rhombohedral TcMnO$_3$ (space group R$\bar{3}$) | HSE | calculated bandgap: 2.81 eV
Na2Ge(BO3)2 (space group R-3m) | r²SCAN | calculated bandgap: 2.88 eV
monoclinic V$_2$AlCoO$_8$ (space group Cm) | HSE | calculated bandgap: 2.86 eV
monoclinic InSb$_2$Se$_4$Br (space group C2/m) | HSE | calculated bandgap: 1.60 eV; vs experiment: band gap = 1.35 eV (UV-vis diffuse reflectance)